Simulation summary

LiBaCoH6 (F-43m, cubic) was studied in MACE-MPA-0 (machine-learned potential) (remark: without LO-TO splitting), where its highest-frequency Γ mode without LO–TO splitting equals 1842 cm-1.

RbSF5 (Pnma, orthorhombic) was studied in DFT (r2SCAN) (remark: without LO-TO splitting), where its highest-frequency Γ mode without LO–TO splitting equals 783 cm-1.

SrAsH (P21/m, monoclinic) was studied in PBEsol+SOC (remark: without LO-TO splitting), where its highest-frequency Γ mode without LO–TO splitting equals 1861 cm-1.

Fe2Se3O12 (P21/c, monoclinic) was studied in CHGNet 0.3.0 (machine-learned potential) (remark: not the ground state; without LO-TO splitting), where its highest-frequency Γ mode without LO–TO splitting equals 807 cm-1.

Within DFT (r2SCAN), LuLiSSe (R-3m) (remark: without LO-TO splitting) is found to have a highest-frequency Γ mode without LO–TO splitting of 340 cm-1.

Within PET-OMAD-S (machine-learned potential), ordered Ta2Mo0.5W2.5 (P4/mmm, tetragonal) (remark: without LO-TO splitting) is found to have a highest-frequency Γ mode without LO–TO splitting of 237 cm-1.

ScZrRuCo (P4mm, tetragonal) was studied in PET-OMat-S (machine-learned potential) (remark: without LO-TO splitting), where its highest-frequency Γ mode without LO–TO splitting equals 297 cm-1.

Within DFT-PBEsol, Sn2Si3C4Ge (I-4m2, tetragonal) (remark: without LO-TO splitting) is found to have a highest-frequency Γ mode without LO–TO splitting of 708 cm-1.

Within DFT (r2SCAN), zinc-blende BN ([110]–[001] shear strain: +0.75%) (remark: without LO-TO splitting) is found to have a highest-frequency Γ mode without LO–TO splitting of 1052 cm-1. Measurements on unstrained BN (zinc blende, F-43m) find a highest zone-centre phonon of 1055 cm⁻¹ (UV Raman).

Within HSE12s, BaLaCu4 (P6/mmm, hexagonal) (at the lattice parameters of BaLaZn4) (remark: without LO-TO splitting) is found to have a highest-frequency Γ mode without LO–TO splitting of 113 cm-1.

Sc2RuNi (Fm-3m, cubic) was studied in PET-OMAD-S (machine-learned potential) (remark: without LO-TO splitting), where its highest-frequency Γ mode without LO–TO splitting equals 272 cm-1.

Within DFT-PBEsol, Rb4Li2BiSb (Amm2, orthorhombic) (uniaxial strain ∥ [001]: +3%) (remark: without LO-TO splitting) is found to have a highest-frequency Γ mode without LO–TO splitting of 410 cm-1.

CaCoP4O12 (C2/c) was studied in r²SCAN+U (remark: without LO-TO splitting), where its highest-frequency Γ mode without LO–TO splitting equals 1325 cm-1.

Within rVV10, HgNO2 (P21/c) (at 1.5 GPa) (remark: without LO-TO splitting) is found to have a highest-frequency Γ mode without LO–TO splitting of 1299 cm-1.

Within DFT (r2SCAN), Ga5N3As2 (R3m, rhombohedral) (ε_biax = +2% in the (10-10) plane) (remark: without LO-TO splitting) is found to have a highest-frequency Γ mode without LO–TO splitting of 621 cm-1.

MnCrF5 (C2/c) was studied in r²SCAN+U (remark: without LO-TO splitting), where its highest-frequency Γ mode without LO–TO splitting equals 626 cm-1.

ordered Zn0.5Cd0.5O (P4/mmm, tetragonal) (uniaxial strain ∥ [001]: +2.4%) was studied in MACE-MPA-0 (machine-learned potential) (remark: without LO-TO splitting), where its highest-frequency Γ mode without LO–TO splitting equals 408 cm-1.

Within DFT (r2SCAN), YNi3Cu2 (P6/mmm) (-0.75% biaxial strain in the (0001) plane) (remark: without LO-TO splitting) is found to have a highest-frequency Γ mode without LO–TO splitting of 312 cm-1.

CaI2 (P-62m) was studied in DFT (r2SCAN) (remark: without LO-TO splitting), where its highest-frequency Γ mode without LO–TO splitting equals 137 cm-1.

Ag2Ga2SSe3 (C2, monoclinic) (ε_biax = -0.8% in the (001) plane) was studied in hybrid DFT (HSE06) (remark: without LO-TO splitting), where its highest-frequency Γ mode without LO–TO splitting equals 345 cm-1.

ordered In0.5Al0.5P (I-42d, tetragonal) (ε_biax = -3% in the (001) plane) was studied in rVV10 (remark: without LO-TO splitting), where its highest-frequency Γ mode without LO–TO splitting equals 443 cm-1.

Within PET-OMat-S (machine-learned potential), MgMnPd6 (I4mm, tetragonal) (remark: without LO-TO splitting) is found to have a highest-frequency Γ mode without LO–TO splitting of 247 cm-1.

Within DFT (r2SCAN), AlIn3NP3 (Cm) (+2.4% shear strain between [100] and [010]) (remark: without LO-TO splitting) is found to have a highest-frequency Γ mode without LO–TO splitting of 661 cm-1.

Within PET-MAD-S 1.6 (machine-learned potential), PtRh2Cd (Cmmm, orthorhombic) (remark: without LO-TO splitting) is found to have a highest-frequency Γ mode without LO–TO splitting of 240 cm-1.

Within DFT (LDA), SrPbH6 (R-3, rhombohedral) (remark: doubtful; without LO-TO splitting) is found to have a highest-frequency Γ mode without LO–TO splitting of 1268 cm-1.

Within DFT (r2SCAN), Ba3MoO6 (C2/m, monoclinic) (ε_biax = +0.75% in the (001) plane) (remark: without LO-TO splitting) is found to have a highest-frequency Γ mode without LO–TO splitting of 757 cm-1.

AgMn2InTe4 (I-42m, tetragonal) (ε_biax = +1.5% in the (001) plane) was studied in DFT-PBEsol (remark: without LO-TO splitting), where its highest-frequency Γ mode without LO–TO splitting equals 200 cm-1.

α-AlF3 was studied in DFT (r2SCAN) (remark: without LO-TO splitting), where its highest-frequency Γ mode without LO–TO splitting equals 700 cm-1.

Within SevenNet-0 (machine-learned potential), LuScAu2O6 (P2/m) (remark: without LO-TO splitting) is found to have a highest-frequency Γ mode without LO–TO splitting of 706 cm-1.

Within DFT-PBEsol, PdGe (P213, cubic) (at the lattice parameters of NiGe) (remark: without LO-TO splitting) is found to have a highest-frequency Γ mode without LO–TO splitting of 294 cm-1.

Within hybrid DFT (HSE06), Ag2PbBr4 (C2/m, monoclinic) (ε_biax = +1.5% in the (010) plane) (remark: without LO-TO splitting) is found to have a highest-frequency Γ mode without LO–TO splitting of 151 cm-1.

BaSe2Te (Cc, monoclinic) was studied in PET-MAD-S 1.6+D3(BJ) (machine-learned potential) (remark: doubtful: it relaxed to a cell whose proportions differ from the given one's by over 8%; without LO-TO splitting), where its highest-frequency Γ mode without LO–TO splitting equals 217 cm-1.